Computed values

Crystal	Space group	Case	Method	Remark	Result	experimental value
NaCaAlF6	P321	-	DFT-HSE06	-	computed band gap 9.58 eV	-
CaNi2Si	Pmmn	-	DFT-r2SCAN	-	shear modulus 35.5 GPa; Young's modulus 92.9 GPa; Poisson ratio 0.31; density 4.58 g/cm³; hydrostatic bulk modulus 79.5 GPa; universal anisotropy index 2.4	-
potassium barium thorium sulfide K2BaThS4	P2/m	-	r²SCAN+rVV10	-	mean Bader charge (K) 0.81 e; mean Bader charge (Ba) 1.45 e; mean Bader charge (Th) 2.37 e; mean Bader charge (S) -1.36 e	-
magnesium niobium oxide Mg3Nb2O8	C2/m	-3% axial strain in the [100] direction	TASK	-	onset of strong absorption (10 per μm) 5.695 eV; reflectance at 589 nm 9.544 %; refractive index at 589 nm 1.894; extinction coefficient at 589 nm 0.000; refractive index at 193 nm 2.714; extinction coefficient at 193 nm 0.961	-
Fe2Co	I4/mmm	-	DFT-r2SCAN	-	electrons per atom (filled shells, Fe 3d) 6.7; band centre from the Fermi level (filled shells, Fe 3d) -2.98 eV; electrons per atom (filled shells, Co 3d) 7.8; band centre from the Fermi level (filled shells, Co 3d) -2.84 eV	-
Ba3Si2As4	C2/c	interstitial H, in the growth that favours it most	r²SCAN+rVV10 with HSE06 band edges	-	formation energy with Fermi level at valence band top (charge +1) 0.43 eV; formation energy with Fermi level at valence band top (charge -1) 2.02 eV	-
Al3Ga3Os4Ru5Si9	P-1	-	DFT-r2SCAN	-	volume 14.1 Å³ per atom	-
Ag2BeSnS4	I-4	N on S's site	DD-RSH-CAM	-	transition level above valence band (0/-1) 0.93 eV; transition level below conduction band (0/-1) 1.59 eV	-
intermetallic ZrTaNb2Co2	Fmm2	-	DFT-r2SCAN	-	mean Bader charge (Zr) 1.21 e; mean Bader charge (Ta) 0.31 e; mean Bader charge (Nb) 0.54 e; mean Bader charge (Co) -1.30 e	-
calcium tungstate	I41/amd	nitrogen-on-oxygen substitution, 1-in-24 replacement	r²SCAN+rVV10	-	computed widest gap near the Fermi level 2.867 eV; computed gap between filled and empty levels 1.172 eV	-
Ta8Nb5	P-1	-	DFT-PBEsol	without LO-TO splitting	top optical phonon 192 cm⁻¹	-
intermetallic Ho6FeBi2	P-62m	-	r²SCAN+rVV10	-	shear modulus 37.2 GPa; Young's modulus 93.1 GPa; Poisson ratio 0.25; density 9.99 g/cm³; hydrostatic bulk modulus 62.0 GPa; universal anisotropy index 0.39	-
sulfuryl chloride	Fdd2	at a pressure of 6 GPa	PET-OMat-S+D3(BJ) (machine-learned potential)	without LO-TO splitting	top optical phonon 1351 cm⁻¹	-
AsBaLaO	Pmc21	-	r²SCAN+rVV10 shifted to the HSE06 gap	-	refractive index at 589 nm (along a) 3.12; refractive index at 589 nm (along b) 2.95; refractive index at 589 nm (along c) 3.59	-
F2O3Sr2Ti	P4/nmm	calculated at 300 K	DFT-r2SCAN	-	lattice thermal conductivity 3.4 W/(m K); isotopically pure lattice thermal conductivity 3.4 W/(m K); lattice thermal conductivity in 100 nm grains 2.8 W/(m K); lattice thermal diffusivity 1.4 mm²/s; isochoric heat capacity 2.45 MJ/(m³ K); heat capacity weighted anharmonic linewidth percent of frequency 4.4	-
SrNi2IrGa4	R-3m	-	DFT-r2SCAN	-	energy of formation -0.43 eV per atom	-
intermetallic BaYBi	I4/mmm	(100) surface, t_film = 9.8 Å	GAM	-	density of states within about 0.2 eV of the Fermi level 1.326 states/eV per atom	-
radium yttrium chromium oxide Ra2YCr3O8	P4/mmm	-	r²SCAN+U	-	states at Fermi level with spin-orbit coupling 0.11 per eV per atom	-
silver titanium selenide Ag8TiSe6	Pmn21	-	DFT-HSE06	-	computed least direct gap 1.31 eV; computed band gap with spin-orbit coupling 1.29 eV	-
1L-HfS2/1L-Bi2Te2Se	-	-	r²SCAN+rVV10	-	binding energy 13.67 meV/Å²; spacing 3.478 Å; interface dipole 0.096 eV	-
aluminum niobate	Cmcm	-	HSE06+BSE	-	binding energy of the lowest direct exciton 1.044 eV; energy of the lowest bright exciton 4.587 eV; refractive index at 589 nm with excitons 1.974	-
CaNi2Sn	R-3m	-	DFT-r2SCAN	-	quadrupole coupling size (Ni) 13.2 MHz; highest NQR line (Ni) 6.59 MHz; field gradient Vzz (Sn) 24.1 ×10²¹ V/m²; field gradient's asymmetry (Sn) 0.00	-
intermetallic BaCa2Zn3	P4/mmm	-	DFT-r2SCAN	-	elastic constant (C11) 48.3 GPa; elastic constant (C12) 22.7 GPa; elastic constant (C13) 22.6 GPa; elastic constant (C33) 49.3 GPa; elastic constant (C44) 19.4 GPa; elastic constant (C66) 29.3 GPa	-
zincblende boron nitride	-	vacant boron site paired with a hydrogen interstitial	DFT-HSE06	v_B(-3) may not be converged	binding energy (positive if they attract) (v_B(-3) + H_i(+1) → v_B–H_i(-2)) 7.40 eV	-
defect chalcopyrite cadmium thiogallate	I-4	structure relaxed at the r²SCAN level	LC-ωPBE	-	computed least direct gap 8.27 eV	smallest direct gap 3.25 eV (thiogallate, 300 K, forbidden transition, optical)
zircon-type yttrium phosphate	-	hafnium-on-yttrium substitution	r²SCAN with HSE06 band edges	-	transition level above valence band (+1/0) 5.95 eV; transition level below conduction band (+1/0) 1.87 eV; transition level above valence band (0/-1) 7.42 eV; transition level below conduction band (0/-1) 0.40 eV	-
potassium gadolinium manganese telluride KGdMnTe3	Cmcm	-	r²SCAN+rVV10	-	net moment 0.00 μB per atom	-
α-SnS	Pnma	at 300 K	r²SCAN+rVV10	-	lattice thermal conductivity (a) 1.4 W/(m K); lattice thermal conductivity (b) 3.9 W/(m K); lattice thermal conductivity (c) 2.4 W/(m K)	thermal conductivity 1.23 W/(m K) (polycrystal, 295 K, less the electrons' part, laser flash), thermal conductivity 2.42 W/(m K) (single crystal, 300 K, light flash and DSC)
USn2Cl8	C2/m	-	DFT-HSE06	-	computed band gap 2.92 eV	-
zinc telluride	-	-0.8% axial strain in the [111] direction	DFT-PBEsol	doubtful	static permittivity 11.4	unstrained ZnTe (cubic, F-43m): static permittivity 9.7 (298 K)
CoO6SbZr	P42nm	-	r²SCAN+U shifted to the HSE06 gap	-	refractive index at 589 nm (across c) 2.26; refractive index at 589 nm (along c) 2.29	-
manganese chromium oxide Mn2CrO4	C2/c	-	r²SCAN+U	-	energy of formation -2.19 eV per atom	-